LiV3O8 (P21/m)
functional: r2SCAN
calculated band gap: 1.89 eV

antifluorite lithium oxide
functional: DD-r2SCANH
calculated band gap: 8.83 eV
experiment: band gap = 8.0 eV (single crystal)

O3PbRu (P21/m), at 2 GPa
functional: HSE06+D3
calculated band gap: 1.04 eV

Na3Np2SbTe6 (C2/m)
functional: HSE06
calculated band gap: 1.94 eV

Ba3Se5Si (I4/mcm)
functional: r2SCAN+D3(BJ)
calculated band gap: 2.04 eV
experiment: Ba3Se5Si (orthorhombic, Pnma): band gap = 2.58 eV

CdHg3Te4 (Pmm2)
functional: HSE06
calculated band gap: 0.25 eV

Hg2InZr (P4/mmm)
functional: r2SCAN
calculated band gap: 0.00 eV

La4O4Te3 (Amm2)
functional: HSE06
calculated band gap: 1.47 eV

KO11V6 (P21)
functional: HSE06
calculated band gap: 1.58 eV

red lead (Pb3O4) (Pbam)
functional: HSE06
calculated band gap: 1.87 eV
experiment: Pb3O4 (red lead, P42/mbc): band gap = 2.25 eV

Pb3SSeSnTe2 (Pmm2), Pmm2 order with 62% unlike pairs
functional: r2SCAN50
calculated band gap: 2.17 eV

C15H14ON2 (P-1)
functional: HSE06
calculated band gap: 4.91 eV

Pt5Ta (Cmmm), (010) slab, 11.8 Å film
functional: HSE06
calculated band gap: 0.00 eV

Au2Cu8Pt (Immm)
functional: r2SCAN
calculated band gap: 0.00 eV

LaMn2O12Sr3Ti2 (P1)
functional: HSE06
calculated band gap: 2.18 eV

HfZrN2O (I4mm), +1.5% uniaxial strain along [110]
functional: DD-r2SCANH
calculated band gap: 3.23 eV

Fe4MgMo (F-43m)
functional: HSE06
calculated band gap: 0.00 eV

Ag7Pd2 (P-31m)
functional: HSE06
calculated band gap: 0.00 eV

Cu2GeSe4Sr (I-42m)
functional: r2SCANh
calculated band gap: 1.24 eV

AgRbSe4 (P212121)
functional: HSE06
calculated band gap: 1.95 eV
experiment: band gap = 1.58 eV (optical diffuse reflectance)

LaPtSb (P63mc)
functional: LDA
calculated band gap: 0.00 eV

pyrite-type N2Si, +1.5% uniaxial strain along [110]
functional: LDA
calculated band gap: 4.96 eV

AgBTeSe (I212121)
functional: r2SCAN
calculated band gap: 1.43 eV

CdSe5Zn4 (I-4m2)
functional: G0W0 with spin-orbit coupling
calculated band gap: 2.32 eV
experiment: Cd0.2Zn0.8Se (alloy, zincblende, F-43m): band gap = 2.37 eV (film, 300 K, spectroscopic ellipsometry)